DFT results

When Ta5Nb6Sb (space group Immm) is calculated with DFT-r2SCAN, the minimum tantalum–niobium bond distance d_min is 2.81 Å and the minimum niobium–antimony bond distance d_min is 2.93 Å.
We ran DFT-r2SCAN on CaPd2Ge2 (space group I4/mmm) and found that its ε2^inter(0.5 eV) is 49, its ε2^inter(0.75 eV) is 34, its ε2^inter(1 eV) is 20, its ε2^inter(1.25 eV) is 16, its ε2^inter(1.5 eV) is 13 and its ε2^inter(2 eV) is 10.
When Zr6Ru5Zn (space group Immm) is calculated with DFT-r2SCAN, the reflectance at 450 nm is 48 %, the reflectance at 550 nm is 50 %, the reflectance at 633 nm is 53 % and the reflectance at 650 nm is 53 %.
When Ag2Al6AsP3S4 (space group Pm) is calculated with DFT-HSE06, the theoretical min. direct gap is 2.86 eV.
When Ag3BiTe3 (space group R-3) is calculated with r2SCAN+rVV10 and r2SCAN, the frequency of the strongest IR mode is 87 cm^-1, the IR intensity of the most intense mode is 643 km/mol, the total IR intensity is 1963 km/mol and the highest polar LO phonon frequency is 140 cm^-1.
When Cs3Ag3As2 (space group R-3m) is calculated with DFT-HSE06, the theoretical min. direct gap is 2.11 eV and the theoretical energy gap including spin-orbit interaction is 1.95 eV.
We ran r2SCAN+rVV10 on C17H18N2O2 (space group P-1) and found that its convex hull distance ΔE_hull is 151 meV/atom, its E_coh per atom is 4.99 eV atom⁻¹ and its ρ is 1.36 g/cm3.
We ran DFT-r2SCAN on Cr2AgAu9 (space group P4/mmm) and found that its principal component of the electric field gradient at the chromium site is -0.15 ×10²¹ V/m², its ηQ(Cr) is 0.00, its Cr NQCC (absolute value) is 0.530 MHz, its highest NQR transition frequency for Cr is 0.265 MHz, its principal component of the electric field gradient at the silver site is 0.33 ×10²¹ V/m² and its ηQ(Ag) is 0.00.
We ran DFT-r2SCAN on Ag4TeSe (space group Amm2) and found that its reflectance at 450 nm is 34 %, its reflectance at 550 nm is 31 %, its reflectance at 633 nm is 32 % and its reflectance at 650 nm is 33 %.
When KGaBr4 (potassium tetrabromogallate) (space group R3c) is calculated with r2SCAN+rVV10, the enthalpy of formation is -1.4 eV atom⁻¹.
We ran DFT-r2SCAN on BiRhO3 (space group R3c) (at T = 300 K) and found that its a-axis κph within one 100 nm crystallite is 5.4 W m⁻¹ K⁻¹, its κL along b in a single 100 nm grain is 5.4 W m⁻¹ K⁻¹ and its lattice thermal conductivity κL of an individual 100 nm crystallite along the c axis is 5.2 W m⁻¹ K⁻¹.
When LaPd2Ga (space group R-3m) (in the LaPd2Sn lattice) is calculated with DFT-HSE06, the theoretical energy band gap is 0.0 eV.
When the (10-14) surface of NaInO2 (space group R-3m) (ending in O over NaIn, from the bulk band edges) is calculated with DFT-r2SCAN, the surface EA is 2.8 eV.
We ran HSEsol on MoW3 (space group Immm) ((010) plane strained biaxially by +2%, remaining dimensions unchanged) and found that its theoretical energy band gap is 0.0 eV.
When GdPd5Al2 (space group I4/mmm) is calculated with DFT-r2SCAN, the enthalpy of formation is -0.9 eV atom⁻¹.
We ran DFT-r2SCAN on SrNi5Si3 (space group Cmcm) and found that its volume is 14 Å³ per atom.
When La2Pd5Sn2 (space group P4/mmm) is calculated with DFT-r2SCAN, the average interband ε₂ between 800 and 2500 nm is 24.
We ran r2SCAN with HSE06 band edges on a Ta monovacancy in Li8TaNb7O24 (space group R3) (at the allowed chemical potentials that minimize its formation energy) (remark: further charges may be stable) and found that its defect formation energy at the valence band maximum (q = +3) is 2.10 eV, its defect formation energy at the valence band maximum (q = +2) is 3.39 eV, its defect formation energy at the valence band maximum (q = +1) is 5.13 eV, its defect formation energy at the valence band maximum (q = 0) is 6.29 eV, its defect formation energy at the valence band maximum (q = -1) is 8.87 eV and its defect formation energy at the valence band maximum (q = -2) is 11.59 eV.
We ran r2SCAN shifted to the HSE06 gap on SrSc2S4 (space group Pnma) and found that its n∞ is 2.49, its optical dielectric constant is 6.22, its 589 nm refractive index is 2.68, its long-wavelength birefringence is 0.074, its birefringence Δn at 589 nm is 0.104 and its absorption threshold for vertical transitions at α = 1 μm⁻¹ is 2.91 eV.
We ran r2SCAN+rVV10 on La6Si2AsTe3 (space group C2/m) and found that its minimum lanthanum–silicon bond distance d_min is 3.02 Å, its minimum lanthanum–arsenic bond distance d_min is 3.08 Å and its minimum lanthanum–tellurium bond distance d_min is 3.29 Å.
We ran DFT-r2SCAN on ZrNb2Ga4 (space group I4/mmm) and found that its theoretical energy band gap is 0.0 eV.
When C14H15NO (space group P-1) is calculated with r2SCAN+rVV10, the density of states effective mass for electrons is 5.7 m_e, the CB effective density of states at 300 K is 3.4e+20 per cm³, the energy difference between the first and second conduction bands is 0.03 eV, the effective mass of a hole (m*h) is 6.2 m_e, the valence band DOS mass is 8.4 m_e and the valence band effective density of states Nv at 300 K is 6.1e+20 per cm³.
We ran optPBE-vdW on VO (vanadium monoxide) (space group P4/nmm) and found that its volume is 9 Å³ per atom. When VO (Fm-3m) is measured, the volume is 8.74 Å³/atom (diffraction).
We ran DFT-r2SCAN on Li5MgZnAs3 (space group P3m1) and found that its electronic dielectric permittivity εel (r2SCAN meta-GGA) is 8.57.